Calculated properties

r²SCAN gives KMgP (P4/nmm, #129) a rms displacement at 298 K (K, c) of 0.130 Å, a rms displacement at 298 K (K, perpendicular to c) of 0.141 Å, a rms displacement at 298 K (Mg, c) of 0.111 Å, a rms displacement at 298 K (Mg, perpendicular to c) of 0.093 Å, a rms displacement at 298 K (P, c) of 0.104 Å and a rms displacement at 298 K (P, perpendicular to c) of 0.092 Å. r2SCAN+U predicts that Li<sub>2</sub>Mn<sub>3</sub>O<sub>7</sub> (P-1, #2) has a volume of 10 Å³/atom. r2SCAN+D3(BJ) gives β-trisilicon tetranitride (under +3.38% shear between [0001] and [1-100]) a mean electronic relative permittivity of 4.010 and a long-wavelength refractive index (mean over directions) of 2.002. Experiment gives Si3N4 (β, P63/m) a refractive index of 2.05 (at 589 nm, least principal value, depends strongly on additives or impurities). Experiment gives unstrained Si3N4 (P63/m) an electronic permittivity of 4. r2SCAN+U gives nickel(III) fluoride (R-3, #148) (300 K) a lattice thermal conductivity of 12 W/(m K), an isotopically pure lattice thermal conductivity of 12 W/(m K), a lattice thermal conductivity in 100 nm grains of 8.0 W/(m K), a lattice thermal diffusivity of 3.9 mm²/s, an isochoric heat capacity of 3.07 MJ/(m³ K) and a heat capacity weighted anharmonic linewidth percent of frequency of 1.9. GGA-PBEsol predicts that Ba<sub>2</sub>SrCa (Cmmm, #65) has a lowest optical phonon at the zone centre (negative if imaginary) of 20.13 cm⁻¹, an electron-phonon coupling constant λ of 0.267 and an electrons' mean free path at 300 K of 8.083 nm. r²SCAN predicts that Sc4Rh2InGa (R-3m) has a volume of 19 Å³/atom. r²SCAN gives a self-trapped electron in Sr2CaMoO6 (P21/c) a trapping energy of 0.35 eV, a level below conduction band of 1.23 eV, a distortion energy of 0.88 eV and a hopping barrier of 0.18 eV. r²SCAN predicts that Mg<sub>14</sub>CoNi (Amm2, #38) has a nearest neighbours (Mg–Ni) of 2.66 Å, a nearest neighbours (Mg–Co) of 2.73 Å and a nearest neighbours (Mg–Mg) of 2.92 Å. r²SCAN gives HfNF (P2<sub>1</sub>/c, #14) a rms displacement along one axis at 0 K (Hf) of 0.027 Å, a rms displacement along one axis at 0 K (N) of 0.049 Å and a rms displacement along one axis at 0 K (F) of 0.064 Å. r2SCAN+rVV10 predicts that MnTa2S6 (C2/m) (at 300 K) has a median free path (heat carriers) of 100 nm, a median speed (heat carriers) of 2.8 km/s and a median lifetime (heat carriers) of 33 ps. r²SCAN gives Sc5Ru3 (P4/mmm) a resistivity times mean free path along worst axis of 20.3 ×10⁻¹⁶ Ω m². r²SCAN predicts that Ni<sub>2</sub>AgIn<sub>2</sub> (P4/mbm, #127) has an energy of formation of -0.1 eV/atom. PBEsol+DMFT at 600 K with J = 0.88 eV and a fixed double counting gives ScTiMn<sub>3</sub>Ge (P6<sub>3</sub>mc, #186) (j: 0.88, double counting: fixed, bands: pbesol, kelvin: 600) a magnetic ions' share of the states at the poorer edge of the gap by DMFT, taken as 0 if there is no gap or a wide band sets it of 0.00 %. r²SCAN gives ScZrN<sub>2</sub> (P4/mmm, #123) a spread of the superconducting gap over the Fermi surface in r2SCAN, with any correction for spin-orbit coupling of 158 %, a London penetration depth without defects in r2SCAN, with any correction for spin-orbit coupling of 35 nm, a coherence length without defects in r2SCAN, with any correction for spin-orbit coupling of 939 nm, a product of λ and the phonons' mean square energy in r2SCAN, with any correction for spin-orbit coupling of 947 meV² and a logarithmic mean energy of the phonons that couple of 40.8 meV. r²SCAN gives caesium cyanide (Pmmn, #59) a volume of 31 Å³/atom. LAK gives Rb<sub>2</sub>SnBr<sub>2</sub>I<sub>2</sub> (I4/mmm, #139) a calculated band gap of 1.6 eV.